{"compound": "monoclinic Na3VF6", "method": "DFT (PBE)", "magnetic moment per atom [μ_B/atom]": 0.20}
{"compound": "KGe2N3", "space_group": "Pbcn", "method": "DFT (r2SCAN)", "r2SCAN-calculated ε_inf": 4.90}
{"compound": "M-NdNbO4", "method": "DFT (r2SCAN)", "remark": "4f moments left out", "magnetic moment per atom [μ_B/atom]": 0.00}
{"compound": "NaBiO3", "space_group": "Cmcm", "method": "DFT (r2SCAN)", "calculated density [g/cm3]": 7.04, "formation energy with respect to competing phases [meV atom⁻¹]": 45, "cohesive energy per atom [eV/atom]": 3.61, "experiment": "NaBiO3 (R-3): density = 6.5 g/cm³ (given as relative density)"}
{"compound": "NaCl-type YAs", "system": "neutral V_As, 32-atom cell, Y-rich", "method": "DFT (PBEsol)", "ΔE_f [eV]": 0.09}
{"compound": "Y4O4BrCl3", "space_group": "P4mm", "method": "DFT (PBE)", "magnetic moment per atom [μ_B/atom]": 0.00}
{"compound": "Y2NiGe2", "space_group": "C2/m", "method": "DFT (r2SCAN)", "calculated density [g/cm3]": 6.43, "formation energy with respect to competing phases [meV atom⁻¹]": 10, "cohesive energy per atom [eV/atom]": 5.02, "D(E_F) [per eV per atom]": 0.49}
{"compound": "HfZr2CN2", "space_group": "P3m1", "method": "PET-OMAD-S (machine-learned potential)", "incompressibility [GPa]": 233}
{"compound": "ordered Cs0.4Li0.6I", "space_group": "C2/m", "method": "the Bethe-Salpeter equation (on r²SCAN's bands)", "total oscillator strength of the first bright excitonic transition [per nm³]": 1.61, "E_b^BSE (lowest singlet exciton) [eV]": 0.537, "energy offset ΔE of the lowest optically bright exciton from the lowest singlet state [meV]": 0.000}
{"compound": "beta′-MoO3", "space_group": "P21/c", "method": "r²SCAN+U", "calculated density [g/cm3]": 4.47, "formation energy with respect to competing phases [meV atom⁻¹]": -38, "experiment": "MoO3 (orthorhombic, Pnma): density = 4.69 g/cm³"}
{"compound": "NaMn2Cd2P3", "space_group": "R3m", "method": "r²SCAN+rVV10", "theoretical bandgap energy [eV]": 0.25}
{"compound": "RaAcAu3Pb", "space_group": "P3m1", "method": "PBEsol with the coupling to phonons", "electronic specific heat coefficient γ [mJ/(mol K²)]": 8.96}
{"compound": "K2CoPdF6", "space_group": "P4/mmm", "method": "r²SCAN+U", "formation energy from the elements [eV/atom]": -2.40}
{"compound": "NbMo", "space_group": "Pm-3m", "method": "DFT (PBEsol)", "electronic density of states near the Fermi level (within about 0.2 eV) [states/eV per atom]": 0.572, "average v_F [10⁵ m/s]": 8.624, "Hill shear modulus [GPa]": 87.60, "VRH-averaged elastic modulus E [GPa]": 233.7, "Poisson's ratio (Hill)": 0.334, "longitudinal acoustic velocity (polycrystalline average) [km/s]": 6.032}
{"compound": "B1 NaH", "method": "DFT (r2SCAN)", "magnetic moment per atom [μ_B/atom]": 0.00}
{"compound": "In3GaP4", "space_group": "P-43m", "method": "DFT (LDA)", "v_t (polycrystal) [km/s]": 2.828, "Θ_D (elastic) [K]": 327.5}
{"compound": "K3TaMn2P4", "space_group": "Cm", "system": "element: Mn", "method": "r²SCAN+U (U by linear response)", "band-gap energy from the r²SCAN meta-GGA corrected only by its own linear-response Hubbard U [eV]": 1.35}
{"compound": "ScAl3", "space_group": "Pm-3m", "system": "on the lattice of ScPt3", "method": "DFT (PBEsol)", "ρ(300 K) [μΩ-cm]": 4.6}
{"compound": "ordered CuTe0.5S1.5", "space_group": "Cc", "method": "r²SCAN+rVV10", "formation energy from the elements [eV/atom]": -0.14}
{"compound": "HfB2", "space_group": "P6/mmm", "system": "on the lattice of AlB2", "method": "vdW-DF-cx", "electronic density of states near the Fermi level (within about 0.2 eV) [states/eV per atom]": 0.089, "intraband plasma frequency ω_p (isotropic average) [eV]": 5.064, "free-carrier plasma energy in the ab plane [eV]": 5.171, "Drude plasma energy ħω_p along the c axis [eV]": 4.843, "orientationally averaged ρλ figure of merit [10⁻¹⁶ Ω m²]": 20.38, "bulk resistivity × MFP, basal plane [10⁻¹⁶ Ω m²]": 19.49}
{"compound": "CuAu-ordered GaAlAs2", "space_group": "P-4m2", "system": "+2.4% biaxial strain in the (110) plane, other dimensions held", "method": "hybrid DFT (HSE06)", "theoretical bandgap energy [eV]": 1.49}
{"compound": "KTaO3", "space_group": "Pm-3m", "system": "-4.5% uniaxial strain along [001], other dimensions held", "method": "HSE06@PBE", "theoretical min. direct gap [eV]": 4.552, "experiment": "unstrained KTaO3 (Pm-3m): smallest direct gap = 4.15 eV (295 K, spectroscopic ellipsometry)"}
{"compound": "NiSeO4", "space_group": "Cmcm", "method": "DFT (r2SCAN)", "magnetic moment per atom [μ_B/atom]": 0.00}
{"compound": "SrCo2O4", "space_group": "Ama2", "system": "transition: Néel", "method": "r²SCAN+U fit to orders, Monte Carlo", "antiferromagnetic ordering temperature T_N by total-energy mapping [K]": 647}
{"compound": "Cs2NaInSb2", "space_group": "Ibam", "method": "hybrid DFT (HSE06)", "theoretical bandgap energy [eV]": 1.29}
{"compound": "Tm2Mn2O7", "space_group": "Fd-3m", "method": "r²SCAN+U", "remark": "4f moments left out", "largest atom-resolved magnetic moment [μ_B]": 2.69, "saturation magnetisation μ_0M_s [T]": 0.59, "E(lowest non-FM order) − E(FM) [meV per magnetic atom]": 7, "experiment": "saturation moment per atom = 0.8636 μB (powder, 5 K, magnetization versus field)"}
{"compound": "SnSi5", "space_group": "I-4m2", "system": "-1.5% biaxial strain in the (001) plane", "method": "DFT (r2SCAN)", "mean atomic volume [A^3/atom]": 21.8}
{"compound": "Ti2TaTc2", "space_group": "I4mm", "method": "r²SCAN+rVV10", "calculated density [g/cm3]": 10.20, "cohesive energy per atom [eV/atom]": 6.76, "D(E_F) [per eV per atom]": 0.878}
{"compound": "ZrTcP", "space_group": "P-62m", "system": "(11-21) surface", "method": "RPBE", "RPBE energy barrier for dissociative chemisorption of N2(g) [eV]": 0.40, "activation barrier E_a for N2(ads) dissociation calculated with the RPBE functional [eV]": 0.87, "RPBE transition-state energy for N2 dissociation [eV]": 0.40, "RPBE molecular adsorption energy of N2 [eV]": -0.48, "final-state energy E_FS for N2 dissociation (adjacent fragments, RPBE) [eV]": -1.22}
{"compound": "SrIr3Sn4", "space_group": "P4/mmm", "method": "DFT (r2SCAN)", "calculated density [g/cm3]": 10.74, "cohesive energy per atom [eV/atom]": 4.90, "D(E_F) [per eV per atom]": 0.55}
{"compound": "HfSeTe", "space_group": "P3m1", "system": "isolated sheet, 3 layers", "method": "PBE+D3(BJ)", "cleaving energy [J m⁻²]": 0.48}
{"compound": "Li2RhGe", "space_group": "F-43m", "method": "PBEsol with the coupling to phonons", "electronic specific heat coefficient γ [mJ/(mol K²)]": 5.66}